First-principles data

According to r2SCAN shifted to the HSE06 gap, CsTm2Cu3Se5 (Cmcm, #63) has a refractive index at 589 nm (along a) of 2.94, a refractive index at 589 nm (along b) of 2.95 and a refractive index at 589 nm (along c) of 3.13.
At the r2SCAN shifted to the HSE06 gap + spin-orbit coupling level, Cs4Pb3Cl10 (I4/mmm, #139) shows a refractive index at 589 nm (across c) of 2.05 and a refractive index at 589 nm (along c) of 2.01.
According to r2SCAN+rVV10 shifted to the HSE06 gap, KNaCe2Se4 (P2/m, #10) has a refractive index at 589 nm (perpendicular to the ab plane) of 2.09, a refractive index at 589 nm (along b) of 2.22 and a refractive index at 589 nm (along a) of 2.22.
At the r2SCAN+rVV10 shifted to the HSE06 gap level, Na2SrAg2Sb2 (R-3m, #166) shows a refractive index at 589 nm (across c) of 4.48 and a refractive index at 589 nm (along c) of 4.14.
At the r2SCAN+rVV10 shifted to the HSE06 gap level, Na3Pr2TmSe6 (C2/m, #12) shows a refractive index at 589 nm (perpendicular to the ab plane) of 2.43, a refractive index at 589 nm (along b) of 2.62 and a refractive index at 589 nm (along a) of 2.62.
At the r2SCAN+rVV10 shifted to the HSE06 gap level, Hg3In2S6 (R3, #146) shows a refractive index at 589 nm (across c) of 2.69 and a refractive index at 589 nm (along c) of 2.88.
According to r2SCAN shifted to the HSE06 gap, NaCdVO4 (Cmcm, #63) has a refractive index at 589 nm (along a) of 1.97, a refractive index at 589 nm (along b) of 2.01 and a refractive index at 589 nm (along c) of 1.99.
According to r2SCAN+U shifted to the HSE06 gap, CsK2UF8 (I4/mmm, #139) has a refractive index at 589 nm (across c) of 1.52 and a refractive index at 589 nm (along c) of 1.53.
At the r2SCAN shifted to the HSE06 gap level, Na2Li2ZrSe4 (C2/m, #12) shows a refractive index at 589 nm (along b) of 2.56, a refractive index at 589 nm (at 3° from c) of 2.66 and a refractive index at 589 nm (nearly perpendicular to the bc plane) of 2.78.
At the r2SCAN+U shifted to the HSE06 gap level, FrMnAtO6 (P312, #149) shows a refractive index at 589 nm (across c) of 2.26 and a refractive index at 589 nm (along c) of 2.01.
According to r2SCAN+rVV10 shifted to the HSE06 gap, BaGa4Se7 (Pmn21, #31) has a refractive index at 589 nm (along a) of 2.80, a refractive index at 589 nm (along b) of 2.73 and a refractive index at 589 nm (along c) of 2.67. As measured, BaGa4Se7 (Pc) has a refractive index of 2.4531 (at 1970 nm, least principal value, 298 K, prism) and a refractive index of 2.6436 (at 587.5 nm, middle principal value, 298 K, prism).
At the r2SCAN+rVV10 shifted to the HSE06 gap level, Ba2NiZrS5 (Cmc21, #36) shows a refractive index at 589 nm (along a) of 3.17, a refractive index at 589 nm (along b) of 2.82 and a refractive index at 589 nm (along c) of 2.66.
According to r2SCAN+U shifted to the HSE06 gap, Ni2GeF8 (C2/m, #12) has a refractive index at 589 nm (along b) of 1.53, a refractive index at 589 nm (at 41° from c) of 1.54 and a refractive index at 589 nm (at 41° from a) of 1.54.
At the r2SCAN+rVV10 shifted to the HSE06 gap level, KNbS3 (P21/m, #11) shows a refractive index at 589 nm (along b) of 2.88, a refractive index at 589 nm (nearly perpendicular to the ab plane) of 2.70 and a refractive index at 589 nm (at 3° from a) of 2.83.
At the r2SCAN+rVV10 shifted to the HSE06 gap level, PbS (P63/mmc, #194) shows a refractive index at 589 nm (across c) of 3.24 and a refractive index at 589 nm (along c) of 4.44. When PbS (Fm-3m) is measured, the refractive index is 4.3 (at 632 nm, 298 K) and the refractive index is 3.88 (at 413.3 nm).
At the r2SCAN shifted to the HSE06 gap level, LuHPo (P-6m2, #187) shows a refractive index at 589 nm (across c) of 3.63 and a refractive index at 589 nm (along c) of 3.87.
According to r2SCAN shifted to the HSE06 gap, Nd5As4O12Cl3 (P2/c, #13) has a refractive index at 589 nm (nearly perpendicular to the bc plane) of 1.99, a refractive index at 589 nm (along b) of 2.03 and a refractive index at 589 nm (at 3° from c) of 2.04.
At the r2SCAN+rVV10 shifted to the HSE06 gap level, RbTl2UBr8 (P2/m, #10) shows a refractive index at 589 nm (nearly perpendicular to the ab plane) of 2.00, a refractive index at 589 nm (at 4° from a) of 2.07 and a refractive index at 589 nm (along b) of 2.18.
According to r2SCAN shifted to the HSE06 gap, Ba(OH)F (Pmn21, #31) has a refractive index at 589 nm (along a) of 1.56, a refractive index at 589 nm (along b) of 1.55 and a refractive index at 589 nm (along c) of 1.54.
At the r2SCAN shifted to the HSE06 gap level, SrSnO3 (R-3c, #167) shows a refractive index at 589 nm (across c) of 1.97 and a refractive index at 589 nm (along c) of 1.94.
At the r2SCAN shifted to the HSE06 gap level, Zr4O5N2 (P1, #1) shows a refractive index at 589 nm (nearly perpendicular to the ab plane) of 2.40, a refractive index at 589 nm (at 48° from c) of 2.44 and a refractive index at 589 nm (at 32° from a) of 2.46.
At the r2SCAN+rVV10 shifted to the HSE06 gap level, MgCdGe2As4 (I-4) shows a refractive index at 589 nm (across c) of 4.25 and a refractive index at 589 nm (along c) of 4.54.
According to r2SCAN+rVV10 shifted to the HSE06 gap, LiScPaSe4 (Imma, #74) has a refractive index at 589 nm (along a) of 2.52, a refractive index at 589 nm (along b) of 2.66 and a refractive index at 589 nm (along c) of 2.67.
According to r2SCAN shifted to the HSE06 gap, RbPN2 (C2/c, #15) has a refractive index at 589 nm (along b) of 1.72, a refractive index at 589 nm (perpendicular to the bc plane) of 1.74 and a refractive index at 589 nm (along c) of 1.86.
According to r2SCAN shifted to the HSE06 gap + spin-orbit coupling, NaSr2NpO6 (P21/c) has a refractive index at 589 nm (at 11° from c) of 2.00, a refractive index at 589 nm (along b) of 2.00 and a refractive index at 589 nm (at 23° from a) of 2.02.
At the r2SCAN+rVV10 shifted to the HSE06 gap level, C10H10Cl2N2S2Zn (C2/c, #15) shows a refractive index at 589 nm (at 46° from c) of 1.68, a refractive index at 589 nm (along b) of 2.00 and a refractive index at 589 nm (at 25° from a) of 2.20.
According to r2SCAN shifted to the HSE06 gap, GdMoO4Cl (C2/m, #12) has a refractive index at 589 nm (along b) of 1.92, a refractive index at 589 nm (along c) of 2.04 and a refractive index at 589 nm (perpendicular to the bc plane) of 2.05.
According to r2SCAN+rVV10 shifted to the HSE06 gap, BaSn3Te4 (Cmmm, #65) has a refractive index at 589 nm (along a) of 4.94, a refractive index at 589 nm (along b) of 4.40 and a refractive index at 589 nm (along c) of 5.24.
At the r2SCAN+rVV10 shifted to the HSE06 gap level, W3Te4Se2 (P3m1, #156) shows a refractive index at 589 nm (across c) of 4.77 and a refractive index at 589 nm (along c) of 3.57.
According to r2SCAN shifted to the HSE06 gap + spin-orbit coupling, Bi2OS2 (Cmc21, #36) has a refractive index at 589 nm (along a) of 4.77, a refractive index at 589 nm (along b) of 4.31 and a refractive index at 589 nm (along c) of 3.92.
At the r2SCAN+rVV10 shifted to the HSE06 gap level, Ba3Al3As5 (R-3c, #167) shows a refractive index at 589 nm (across c) of 3.44 and a refractive index at 589 nm (along c) of 3.43.
At the r2SCAN shifted to the HSE06 gap level, KBeCrS3 (Cmcm, #63) shows a refractive index at 589 nm (along a) of 2.72, a refractive index at 589 nm (along b) of 2.35 and a refractive index at 589 nm (along c) of 2.85.